Within r2SCAN+rVV10, orthorhombic BiRa3O3Br3 (space group Pnma, #62) is found to have a crystallographic density D_x of 6.64 g/cc, a formation energy with respect to competing phases of -37 meV atom⁻¹ and a cohesive energy of 4.47 eV/atom.
Within r²SCAN, ZnGeCl4 (space group P21/c) is found to have a high-frequency dielectric constant ε_∞ of 3.41.
Within derived from r2SCAN and from harmonic phonons (PBEsol), hexagonal tantalum nitride (TaN) (space group P63/mmc, #194) is found to have a ρc_v (PBEsol, harmonic, 298 K) of 2.93 MJ/(m³·K).
Within r2SCAN, of the electrons alone, at long wavelengths, ReTe2 (space group F-43m) is found to have a linear birefringence of 0.000 and an index of refraction of 4.393.
Within LDA, rhombohedral Zn-Al compound ZnAl (space group R-3m, #166) ((0001) biaxial strain, ε = +2%) is found to have a mean atomic volume of 15.0 Å3/atom.
Within HSE, Cs2O2 (space group Immm) is found to have a formation energy of -0.97 eV/atom. When it is measured, the formation enthalpy is -120.5 kcal/mol.
Li3As (space group P63/mmc) (on the lattice of Li3P) was studied in GW (G₀W₀@PBE), where its calculated E_g (direct) equals 2.855 eV.
Within r²SCAN, D022 tantalum trialuminide (space group I4/mmm, #139) (at 9 GPa) is found to have a mean atomic volume of 14.8 Å3/atom. As measured, TaAl3 (I4/mmm) at ambient pressure has a volume of 15.75 Å³/atom (293 K, diffraction).
Ca2OsH6 (space group Fm-3m) was studied in r²SCAN, where its mean atomic volume equals 10.4 Å3/atom.
Within r²SCAN, hexagonal diamond silicon (space group P63/mmc, #194) ((10-10) biaxial strain, ε = -3%) is found to have a mean atomic volume of 19.2 Å3/atom. Experiment gives unstrained Si (Fd-3m) a volume of 20.02 Å³/atom (300 K, diffraction).
Within GGA-PBEsol, tetragonal calcium gold silicide (CaAu2Si2) (space group I4/mmm, #139) is found to have a mean linear thermal expansion coefficient at 300 K (full QHA, PBEsol) of 16.3 ppm/K and a magnitude ratio of negative to positive mode contributions to the CTE at 300 K (PBEsol) of 0.0 %.
monoclinic cesium tin lead iodide (Cs4SnPb3I12) (space group Pm, #6) was studied in GGA-PBE, where its effective mass of electrons equals 0.58 m₀.
cubic zirconium platinum germanide (ZrPtGe) (space group F-43m, #216) (-3% [110] uniaxial strain, lateral dimensions fixed) was studied in GGA-PBEsol, where its lowest Γ-point phonon frequency excluding acoustic modes (imaginary reported as negative) equals 182.3 cm^-1.
Within LDA, a two-dimensional structure of 3R-tungsten disulfide (space group R3m, #160) (layer count 1) is found to have a cleaving energy of 0.20 J m-2.
Within HSE, orthorhombic scandium oxyiodide (ScOI) (space group Pmmn, #59) is found to have a calculated bandgap of 3.15 eV.
A two-dimensional structure of β-gallium selenide (3-layer) was studied in PBE+D3(BJ), where its cleaving energy equals 0.30 J m-2.